Calculated properties

Within HSE, RhCoZr2As2 in Pm, monoclinic is found to have a calculated E_gap of 1.42 eV.
Within r2SCAN+U, CrMgLu2O6 in P-1, triclinic is found to have a calculated E_gap of 0.92 eV.
Within HSE, UBaTe4 in C2/m, monoclinic is found to have a calculated E_gap of 0.00 eV.
Within HSE, GaZn2AgSe4 in I-42m, tetragonal is found to have a calculated E_gap of 1.88 eV.
MnGe in P213 (+3% uniaxial strain along [001]) was studied in HSE12s, where its calculated E_gap equals 0.00 eV. In experiments on unstrained MnGe (P213), the band gap is 0 eV (a metal, no gap).
CdPb3Te4 in R-3m, rhombohedral was studied in HSE12+SOC, where its calculated E_gap equals 0.55 eV.
Within HSE, In2Al2CuNiCo2 in Pm, monoclinic (2 + 2 superlattice) is found to have a calculated E_gap of 0.00 eV.
Within HSE, antimonselite (diantimony triselenide) is found to have a calculated E_gap of 1.41 eV. As measured, Sb2Se3 (Pnma) has a band gap of 1.2 eV (orthorhombic, 0 K, approximate).
TiCoF6 in Fm-3m, cubic was studied in GGA-PBEsol, where its calculated E_gap equals 0.00 eV.
Mo3TiS5Se3 in P3m1, trigonal (on the lattice of TiSn3S5Se3) was studied in GGA-PBEsol, where its calculated E_gap equals 0.00 eV.
Within r²SCAN, SnZnNb4C2 in P-6m2, hexagonal is found to have a calculated E_gap of 0.00 eV.
Within r²SCAN, ruthenium diselenide in Pnnm, orthorhombic is found to have a calculated E_gap of 0.82 eV. Experimentally, RuSe2 (Pa-3) has an optical gap of 1.0 eV (298 K).
Within r²SCAN, SnRh3La3 in Cmcm, orthorhombic is found to have a calculated E_gap of 0.00 eV.
weissbergite (thallium antimony disulfide) was studied in PBE0, where its calculated E_gap equals 2.81 eV. When it is measured, the band gap is 1.54 eV (300 K, indirect, electroabsorption).
Hg2ZnTe3 in I-4m2, tetragonal was studied in HISS, where its calculated E_gap equals 0.84 eV.
RhTiSi in Pnma, orthorhombic was studied in r²SCAN, where its calculated E_gap equals 0.00 eV.
Within r2SCAN0, In3AlSe4 in P1, triclinic is found to have a calculated E_gap of 2.49 eV.
Within HSE, YbRbSe2 in R-3m, rhombohedral (-1% biaxial strain in the (0001) plane) (remark: doubtful: two programs disagree under PBEsol; 4f levels left out) is found to have a calculated E_gap of 2.77 eV.
Within HSEsol, PrScO3 in Pnma (remark: 4f levels left out) is found to have a calculated E_gap of 6.10 eV. Experiment gives it a band gap of 4.74 eV.
Au2Cu2Se7 in P-1, triclinic was studied in HSE, where its calculated E_gap equals 0.77 eV.
A15 IrV3 in Pm-3n, cubic (+1.5% shear strain between [110] and [001]) was studied in LDA, where its calculated E_gap equals 0.00 eV. In the lab, unstrained IrV3 (A15, Pm-3n) shows a band gap of 0 eV (a metal, no gap).
A 2D sheet of Mo2S3Te in C2/m, monoclinic (2 layers) was studied in r2SCAN+D3(BJ)-ATM, where its calculated E_gap equals 1.26 eV.
Within DD-RSH-CAM with spin-orbit coupling, Mg2CdS3 in Cc is found to have a calculated E_gap of 4.49 eV.
Within HSE, Cs3GeAsSe5 in P21/c, monoclinic is found to have a calculated E_gap of 2.74 eV.
AuCuY2Ge2 in P3m1, trigonal was studied in HSE, where its calculated E_gap equals 0.00 eV.
Within r²SCAN, Y3Fe2B2N3 in I4/mmm (spins alternating (101) planes) is found to have a calculated E_gap of 0.00 eV.
Within HSE, C15H12Br2N2O3 in Cc is found to have a calculated E_gap of 3.18 eV.
Within r²SCAN, CuAgF4 in I4/mcm, tetragonal is found to have a calculated E_gap of 0.24 eV.
Within HSE06@PBE, Sn5MgO6 in P4mm, tetragonal (at 3 GPa) is found to have a calculated E_gap of 0.60 eV.
Au6Ca2Ge in Fm-3m, cubic was studied in HSE, where its calculated E_gap equals 0.00 eV.
Eu2W3O12 in C2/c was studied in HSE, where its calculated E_gap equals 3.29 eV.
Within HSE, V3KCs2F12 in P-1, triclinic is found to have a calculated E_gap of 3.33 eV.